First-principles data

Li2MnSnSe4 (space group #31) was studied in r2SCAN+rVV10, where its maximum magnetic moment on an individual atom equals 4.28 μB, its saturation magnetic polarisation J_s equals 0.00 T and its E(lowest non-FM order) − E(FM) equals -7 meV per magnetic atom.
Sr2CoSbO6 (space group #2) was studied in r2SCAN+U, where its maximum magnetic moment on an individual atom equals 2.98 μB, its saturation magnetic polarisation J_s equals 0.00 T and its E(lowest non-FM order) − E(FM) equals -51 meV per magnetic atom.
Within r2SCAN+U, Hg2Mn3O8 (space group #12) is found to have a maximum magnetic moment on an individual atom of 2.68 μB, a saturation magnetic polarisation J_s of 0.00 T and an E(lowest non-FM order) − E(FM) of -1 meV per magnetic atom.
β-FePO4 was studied in r2SCAN+U, where its maximum magnetic moment on an individual atom equals 3.85 μB, its saturation magnetic polarisation J_s equals 0.00 T and its E(lowest non-FM order) − E(FM) equals -25 meV per magnetic atom. Experiment gives FePO4 (Pnma) an ordered moment of 4.15 μB (for Fe, at 2 K, by neutron diffraction, on a powder).
Ti2MnFeCo4 (space group #166) was studied in r2SCAN, where its maximum magnetic moment on an individual atom equals 3.44 μB, its saturation magnetic polarisation J_s equals 1.27 T, its unsigned degree of spin polarisation at E_F equals 74 % and its E(lowest non-FM order) − E(FM) equals 180 meV per magnetic atom.
CrVF6 (space group #148) was studied in r2SCAN+U, where its maximum magnetic moment on an individual atom equals 2.43 μB, its saturation magnetic polarisation J_s equals 0.61 T and its E(lowest non-FM order) − E(FM) equals 2.1 meV per magnetic atom.
Ba3CuBeO5 (space group #11) was studied in r2SCAN (remark: the magnetic order is undecided), where its maximum magnetic moment on an individual atom equals 0.56 μB, its saturation magnetic polarisation J_s equals 0.06 T and its E(lowest non-FM order) − E(FM) equals 0.0 meV per magnetic atom.
EuPdCd (space group #62) was studied in r2SCAN, where its maximum magnetic moment on an individual atom equals 6.81 μB, its saturation magnetic polarisation J_s equals 1.18 T, its unsigned degree of spin polarisation at E_F equals 38 % and its E(lowest non-FM order) − E(FM) equals 5 meV per magnetic atom.
Within r2SCAN+U, β-Fe2Mo3O12 is found to have a maximum magnetic moment on an individual atom of 4.03 μB, a saturation magnetic polarisation J_s of 0.00 T and an E(lowest non-FM order) − E(FM) of -7 meV per magnetic atom. When Fe2Mo3O12 (P21/c) is measured, the ordered moment is 4.34 μB (for Fe, neutron diffraction).
Gd(OH)Se (space group #11) was studied in r2SCAN+rVV10, where its maximum magnetic moment on an individual atom equals 6.89 μB, its saturation magnetic polarisation J_s equals 0.00 T and its E(lowest non-FM order) − E(FM) equals -3 meV per magnetic atom.
Within PBEsol, NaV2S4 (space group #12) (remark: the magnetic order is undecided) is found to have a maximum magnetic moment on an individual atom of 0.30 μB, a saturation magnetic polarisation J_s of 0.00 T, an unsigned degree of spin polarisation at E_F of 0.0 % and an E(lowest non-FM order) − E(FM) of -1 meV per magnetic atom.
Within r2SCAN+rVV10, Zn3MnTe4 (space group #215) is found to have a maximum magnetic moment on an individual atom of 4.34 μB, a saturation magnetic polarisation J_s of 0.00 T and an E(lowest non-FM order) − E(FM) of -12 meV per magnetic atom.
Ba2US6 (space group P42/nmc) was studied in PBE, where its maximum magnetic moment on an individual atom equals 1.81 μB, its saturation magnetic polarisation J_s equals 0.10 T, its unsigned degree of spin polarisation at E_F equals 92 % and its E(lowest non-FM order) − E(FM) equals 1 meV per magnetic atom.
MnCrN2 (space group #122) was studied in r2SCAN, where its maximum magnetic moment on an individual atom equals 3.31 μB, its saturation magnetic polarisation J_s equals 0.00 T, its unsigned degree of spin polarisation at E_F equals 0.0 % and its E(lowest non-FM order) − E(FM) equals -149 meV per magnetic atom.
Within r2SCAN, Sr3Fe2O5Br2 (space group #139) is found to have a maximum magnetic moment on an individual atom of 3.59 μB, a saturation magnetic polarisation J_s of 0.00 T and an E(lowest non-FM order) − E(FM) of -375 meV per magnetic atom. Measurements on it find an ordered moment of 4.07 μB (for Fe, 2 K, neutron powder diffraction).
Within r2SCAN, Co2Ni7H3 (space group #162) is found to have a maximum magnetic moment on an individual atom of 2.05 μB, a saturation magnetic polarisation J_s of 0.84 T, an unsigned degree of spin polarisation at E_F of 71 % and an E(lowest non-FM order) − E(FM) of 12 meV per magnetic atom.
CoPd3 (space group Pm-3m) was studied in PBE, where its maximum magnetic moment on an individual atom equals 2.09 μB, its saturation magnetic polarisation J_s equals 0.62 T, its unsigned degree of spin polarisation at E_F equals 72 % and its E(lowest non-FM order) − E(FM) equals 36.5 meV per magnetic atom. In the lab, CoPd3 (phase not stated) shows an ordered moment of 2 μB (for Co, neutron diffraction) and a saturation moment per atom of 0.85 μB (extrapolated to 0 K and infinite field, magnetic induction).
LaCeNi4As4 (space group P4/mmm) was studied in r2SCAN, where its maximum magnetic moment on an individual atom equals 0.86 μB, its saturation magnetic polarisation J_s equals 0.00 T, its unsigned degree of spin polarisation at E_F equals 0.0 % and its E(lowest non-FM order) − E(FM) equals -11 meV per magnetic atom.
Within r2SCAN, Cr3MoS6 (space group #148) is found to have a maximum magnetic moment on an individual atom of 2.75 μB, a saturation magnetic polarisation J_s of 0.00 T and an E(lowest non-FM order) − E(FM) of -33 meV per magnetic atom.
CoF3 (space group I4/mcm) was studied in r2SCAN+U, where its maximum magnetic moment on an individual atom equals 3.09 μB, its saturation magnetic polarisation J_s equals 0.00 T and its E(lowest non-FM order) − E(FM) equals -212 meV per magnetic atom. As measured, CoF3 (rhombohedral VF3 type, R-3c) has an ordered moment of 4.4 μB (for Co, neutron diffraction).
Ba2GdMoO6 (space group #12) was studied in r2SCAN+U, where its maximum magnetic moment on an individual atom equals 6.83 μB, its saturation magnetic polarisation J_s equals 0.00 T and its E(lowest non-FM order) − E(FM) equals -9 meV per magnetic atom.
Ba4Cu3ReO12 (space group #166) was studied in r2SCAN, where its maximum magnetic moment on an individual atom equals 0.97 μB, its saturation magnetic polarisation J_s equals 0.00 T and its E(lowest non-FM order) − E(FM) equals -11 meV per magnetic atom.
Rb2AgFeCl6 (space group #87) was studied in r2SCAN+U+rVV10, where its maximum magnetic moment on an individual atom equals 4.00 μB, its saturation magnetic polarisation J_s equals 0.00 T and its E(lowest non-FM order) − E(FM) equals -50 meV per magnetic atom.
ZrCoH3 (space group Cmcm) was studied in r2SCAN, where its maximum magnetic moment on an individual atom equals 1.17 μB, its saturation magnetic polarisation J_s equals 0.00 T, its unsigned degree of spin polarisation at E_F equals 0.0 % and its E(lowest non-FM order) − E(FM) equals -58 meV per magnetic atom.
NaAcTc2O6 (space group #51) was studied in r2SCAN+rVV10, where its maximum magnetic moment on an individual atom equals 1.35 μB, its saturation magnetic polarisation J_s equals 0.00 T and its E(lowest non-FM order) − E(FM) equals -352 meV per magnetic atom.
NiFeS15 (space group P1) was studied in PBE, where its maximum magnetic moment on an individual atom equals 0.98 μB, its saturation magnetic polarisation J_s equals 0.04 T and its E(lowest non-FM order) − E(FM) equals 0.0 meV per magnetic atom.
LiFe2VO6 (space group #146) was studied in r2SCAN+U, where its maximum magnetic moment on an individual atom equals 3.91 μB, its saturation magnetic polarisation J_s equals 0.00 T and its E(lowest non-FM order) − E(FM) equals -34 meV per magnetic atom.
Within r2SCAN+rVV10, NbCo2Pt (space group P4/mmm) is found to have a maximum magnetic moment on an individual atom of 0.81 μB, a saturation magnetic polarisation J_s of 0.21 T, an unsigned degree of spin polarisation at E_F of 58 % and an E(lowest non-FM order) − E(FM) of 17 meV per magnetic atom.
Within r2SCAN, PbCr2Se4 (space group #10) is found to have a maximum magnetic moment on an individual atom of 2.98 μB, a saturation magnetic polarisation J_s of 0.41 T, an unsigned degree of spin polarisation at E_F of 80 % and an E(lowest non-FM order) − E(FM) of 6 meV per magnetic atom.
Within PBE, ZrCl3 (space group #193) is found to have a maximum magnetic moment on an individual atom of 0.07 μB, a saturation magnetic polarisation J_s of 0.01 T, an unsigned degree of spin polarisation at E_F of 18 % and an E(lowest non-FM order) − E(FM) of 2 meV per magnetic atom.
Within r2SCAN, hexagonal Laves phase GdRu2 is found to have a maximum magnetic moment on an individual atom of 7.18 μB, a saturation magnetic polarisation J_s of 1.36 T and an unsigned degree of spin polarisation at E_F of 7 %. When GdRu2 (P63/mmc) is measured, the saturation moment per atom is 2.12 μB (C14).
Ba2La2Mn4O11 (space group #139) was studied in r2SCAN+U, where its maximum magnetic moment on an individual atom equals 3.28 μB, its saturation magnetic polarisation J_s equals 0.00 T and its E(lowest non-FM order) − E(FM) equals -9 meV per magnetic atom.